DFT results

Compound  Symmetry  System  Theory  Remark  Result  observed
BiAl(BO₃)₂  C2  -  DFT-r2SCAN  -  refractive index for light polarized along the b axis 1.669; index of refraction (polarization at polar angle 31° from z, azimuth 0° from x) 1.683; index of refraction (polarization at polar angle 59° from z, azimuth 180° from x) 1.816  -
beta-dibarium titanate  -  -  BLYP  -  heat of formation -3.19 eV atom⁻¹  formation enthalpy -3.321 eV per atom
K2CdPb  Cmcm  -  DFT-r2SCAN  -  average vibrational frequency of the potassium atoms 85 cm^-1; average vibrational frequency of the cadmium atoms 75 cm^-1; average vibrational frequency of the lead atoms 60 cm^-1  -
amorphous Sn64Si24Ga12 oxide  -  -  r²SCAN with HSE06's shift  a learned potential made the glass  calculated Tauc gap 2.793 eV; refractive index at a wavelength of 633 nm 1.898  -
Al (aluminium)  -  -3.6% uniaxial deformation along [111]  DFT-HSE06  -  calculated band gap E$_{g}$ 0.00 eV  unstrained Al (Fm-3m): band gap 0 eV (a metal, no gap)
rhombohedral TiNb$_{3}$O$_{6}$  R$\bar{3}$  temp. 600 K  r²SCAN+U  -  third- to second-order force ratio F$_{3}$/F$_{2}$ in percent at classical thermal displacements 18; four-phonon percentage of the total scattering rate of heat-carrying phonons 5; percentage contribution of tunneling to thermal conductivity 9  -
triclinic Ag$_{7}$NbS$_{6}$  P1  -  DFT-r2SCAN  -  heat of formation -0.34 eV atom⁻¹  -
orthorhombic Li$_{5}$AlO$_{4}$ (pentalithium aluminate)  Pmmn  -  DFT-r2SCAN  -  position of the strongest infrared absorption band 463 cm^-1; integrated intensity of the strongest infrared absorption band 827 km/mol; total infrared intensity 4810 km/mol; highest polar LO phonon frequency 856 cm^-1  -
orthorhombic SnTiO$_{3}$  Amm2  -  DFT-HSE06  -  calculated lowest direct band-gap energy E$_{dir}$ 2.847 eV  -
cubic WGaBr$_{6}$  F$\bar{4}$3m  at the lattice parameters of WGaCl$_{6}$  r²SCAN+SOC  -  average DOS within approximately ±0.2 eV of the Fermi level 0.666 states/eV per atom  -
C11H10O2  P-1  -  r²SCAN+rVV10  -  average Bader volume of C 9.5 Å3; average Bader volume of H 6.7 Å3; average Bader volume of O 16.7 Å3  -
triclinic V$_{2}$O$_{3}$F$_{3}$  P1  -  DFT-HSE06  -  phonon MFP at 50% of cumulative κ$_{L}$ at room temperature from the HSE06 Boltzmann transport equation 5.9 nm; HSE06-BTE ratio of four-phonon to total scattering for heat-conducting modes at room temperature 19.6 %  -
monoclinic Y$_{4}$O(NO$_{3}$)(OH)$_{9}$ (yttrium oxide nitrate hydroxide)  P2$_{1}$  -  DFT-r2SCAN  -  conduction-band effective mass 46.00 m0  -
LaIr3AuB  P6/mmm  -  DFT-r2SCAN  -  worst-axis ρ$_{0λ}$ 17.8 ×10⁻¹⁶ Ω m²  -
monoclinic MnCr$_{2}$Se$_{4}$  C2/m  temp. 300 K  DFT-r2SCAN  -  κ$_{L}$ along a 2.9 W/(m·K); lattice thermal conductivity along the b axis 5.9 W/(m·K); κ$_{L}$ along c 4.2 W/(m·K)  -
rhombohedral TaWC$_{2}$  R$\bar{3}$m  -  DFT-r2SCAN  -  shear modulus of elasticity 215 GPa; Young modulus 539 GPa  -